DFT results

C10H6Br2AgAt4N2 (P-1, No. 2), external pressure of 1 GPa by HSE06+D3(BJ) -> computed electronic band gap 0.00 eV
Ni2Mo5 (C2/m, No. 12), external pressure of 3 GPa by HSE06 -> computed electronic band gap 0.00 eV
SnTaHfSe6 (P3m1, No. 156) by HSE06+D3(BJ) -> computed electronic band gap 0.00 eV
calomel (mercury(I) chloride) by vdW-DF2 -> computed electronic band gap 1.97 eV [observed: band gap 3.5 eV]
LaSr3P3 (P213, No. 198) by HSE06 -> computed electronic band gap 1.83 eV
Rb4CuPdS4 (C2/m) by HSE06 -> computed electronic band gap 1.03 eV
VF4 (vanadium tetrafluoride) (P21/c, No. 14), ferromagnetic (001) planes stacked antiferromagnetically by rev-vdW-DF2 -> computed electronic band gap 0.70 eV
C12H8CdI2N4O (P21, No. 4) by HSE06 -> computed electronic band gap 2.85 eV
MnTl2Br5 (Cm, No. 8) by HSE06 -> computed electronic band gap 1.18 eV
VCoNiIr (Pmmm) by r2SCAN -> computed electronic band gap 0.00 eV
Ba2PdH4 (Pnma) by HSE06 -> computed electronic band gap 2.35 eV
SrHg2Sn2 (C2/m) by r2SCAN -> computed electronic band gap 0.00 eV
ZnPt2ScLa (I-4m2, No. 119) by HSEsol -> computed electronic band gap 0.00 eV
Pd2La2SbAs (P-6m2, No. 187) by HSE06 -> computed electronic band gap 0.00 eV
LaNaTeS (R-3m, No. 166) by HSE06 -> computed electronic band gap 3.05 eV
Au2Ge2BiSb (Pm, No. 6), uniaxial strain ∥ [001]: -0.5% by HSEsol (remark: doubtful: it relaxed to a cell whose proportions differ from the given one's by over 8%) -> computed electronic band gap 0.00 eV
Al2Sc6CN (Fm-3m, No. 225) by r2SCAN -> computed electronic band gap 0.00 eV
GaRbGeBrCl5 (P1, No. 1) by HSE12s -> computed electronic band gap 3.85 eV
AmNaCs2Br6 (Fm-3m, No. 225) by HSE06 -> computed electronic band gap 2.53 eV
zinc-blende SiGe (F-43m), +2.25% uniaxial strain along [110], other dimensions held by HSE06 -> computed electronic band gap 1.00 eV [observed: Si0.5Ge0.5 (alloy, amorphous): optical gap 1.45 eV (film, hydrogenated a-Si,Ge:H, about 50 at.% Ge, glow discharge, Tauc plot)]
La3SbTe2 (P-3m1) by HSE06 -> computed electronic band gap 0.00 eV
MnS2 (manganese disulfide) (P21/m, No. 11) by HSE06 -> computed electronic band gap 0.69 eV [observed: MnS2 (Pa-3): band gap 2.0 eV (approximate value quoted from Zhou et al.)]
SrYInBr6 (P-31c) by HSE06 -> computed electronic band gap 3.77 eV
SnF2 (P42/mnm) by HSE06 -> computed electronic band gap 3.51 eV
InAl3As4 (P3m1) by HSE06 -> computed electronic band gap 1.83 eV
SiNCl (Pca21, No. 29) by HSE06 -> computed electronic band gap 7.00 eV
SrCa2O4 (P4/nmm, No. 129) by HSE06 -> computed electronic band gap 4.50 eV
Sr8CoMn2N8 (C2/m) by HSE06 -> computed electronic band gap 0.00 eV
MgSr2As2 (Cmc21, No. 36) by GW (G₀W₀@r2SCAN) -> computed electronic band gap 2.26 eV
Cu4Lu4O4SSe3 (P4mm, No. 99) by r2SCAN -> computed electronic band gap 1.61 eV
Fe2K2Rb4O5 (C2/m, No. 12) by HSE06 -> computed electronic band gap 2.66 eV
CuPSe (Pnma, No. 62) by HSE06 -> computed electronic band gap 0.00 eV